Simulation summary

- aluminum monotelluride (No. 225), +1.5% uniaxial strain along [001]: HSE06 hybrid DFT lowest Γ-point phonon frequency excluding acoustic modes (imaginary reported as negative) 82.40 1/cm
- Ba2OSc2Sn2 (No. 139): r2SCAN meta-GGA mean atomic volume 28 Å³/atom
- perovskite strontium hafnium sulfide: r2SCAN meta-GGA electron effective mass along b 0.29 m0, electron effective mass along a 0.79 m0, m_e*[001] 1.4 m0
- NSe3Te4Y8 (No. 166): r2SCAN+rVV10 color coordinate L* 64, a* 5, color parameter b* 15, metric chroma C*_ab 15
- Co2ScSn (No. 225), -1.5% biaxial strain in the (001) plane: DFT (PBEsol) lowest Γ-point phonon frequency excluding acoustic modes (imaginary reported as negative) 185.4 1/cm
- Ca2VO3 (P-3m1): r2SCAN+U bulk modulus B 137 GPa
- BaGa2Sr2 (No. 127): r2SCAN meta-GGA mean Bader charge on barium atoms 0.52 e, mean Bader charge on strontium atoms 1.26 e, mean Bader charge on gallium atoms -1.52 e
- wurtz-stannite CdLi2S4Si, N substitutional on S, site 2a at 0 0.69 0.34: r2SCAN with HSE06 band edges (remark: further charges may be stable) zero-phonon line (ZPL) for electron capture at q = 0 2.60 eV, relaxation energy for electron capture in charge state 0 0.71 eV, mean phonon energy of the q → q − 1 electron-capture transition with q = 0 52 meV, lower-bound estimate of the Huang–Rhys parameter S for electron trapping in charge state 0 13.8, classical energy barrier to non-radiative electron capture by the defect in charge state 0 1.24 eV, free-to-bound emission peak (radiative electron capture, initial q = 0) 1.88 eV
- germanium antimonide (No. 12), at 300 K: r2SCAN+rVV10 third-order anharmonic force in classically sampled thermal configurations as a percent of the harmonic force 16, 100 × τ_4ph⁻¹/τ_total⁻¹ for heat-carrying modes 7, 100 × κ_C/(κ_P + κ_C) 1
- Ni2ZrTe3 (P21/m): r2SCAN+rVV10 computed bandgap 0.0 eV
- CFeLa2Zn (No. 123), In substitutional on Zn, 1 in 6: PET-OMat-S (machine-learned potential) substitution energy -0.1 eV
- Ga3IrLa3Pt2 (No. 189): r2SCAN meta-GGA shear modulus 34.8 GPa, tensile modulus 93.2 GPa, Poisson's ratio 0.34, mass per unit volume 10.4 g/cc, bulk modulus of elasticity 93.5 GPa, elastic anisotropy (universal index) 0.33
- β-tellurium trioxide: r2SCAN meta-GGA average volume of tellurium atoms by Bader partitioning 8.3 Å^3, average volume of oxygen atoms by Bader partitioning 12.6 Å^3
- ordered Sr0.5Ca0.5PbS2 (No. 74): MACE-MPA-0 (machine-learned potential) formation enthalpy -1.3 eV per atom
- AgCu2Pt (No. 10), 1 + 1 superlattice: mBEEF density of states within about 0.4 eV of the Fermi energy 0.359 states/eV per atom
- ordered MgTe0.5Se0.5 (No. 59): r2SCAN+rVV10 magnetic moment per atom 0.0 μ_B/atom
- TaRu8 (I4/mmm): GFN1-xTB (tight binding) mean atomic volume 14 Å³/atom
- yttrium disilicate (No. 8): r2SCAN meta-GGA mean atomic volume 14 Å³/atom [experiment: Y2Si2O7 (C2/m): volume 12.91 Å³/atom (100 K, diffraction)]
- Zr2NbAl (Cmcm): r2SCAN meta-GGA n(Zr 4d) per atom summed over filled states 3.1, occupied Zr 4d band center relative to the Fermi level -1.50 eV, n(Nb 4d) per atom summed over filled states 4.4, occupied Nb 4d band center relative to the Fermi level -1.24 eV, n(Al 3p) per atom summed over filled states 2.3, occupied Al 3p band center relative to the Fermi level -2.12 eV
- In3La2Pt (No. 194): r2SCAN meta-GGA shear modulus 39.1 GPa, tensile modulus 101 GPa, Poisson's ratio 0.28, mass per unit volume 9.17 g/cc, bulk modulus of elasticity 77.8 GPa, elastic anisotropy (universal index) 0.01
- cubic HfO2(111) with an InSb(111)A overlayer: r2SCAN+rVV10 interface separation energy 0.415 J/m^2, smallest cross-interface atomic separation 2.39 Å
- Ge4S3Sn3Te4 (No. 8): DFT (PBEsol) formation enthalpy -0.2 eV per atom
- K3P11 (No. 60): r2SCAN+rVV10 mean atomic volume 27 Å³/atom [experiment: volume 26.83 Å³/atom (diffraction)]
- Br5Cs3Cu2 (No. 62): r2SCAN meta-GGA non-SOC r2SCAN band gap 2.76 eV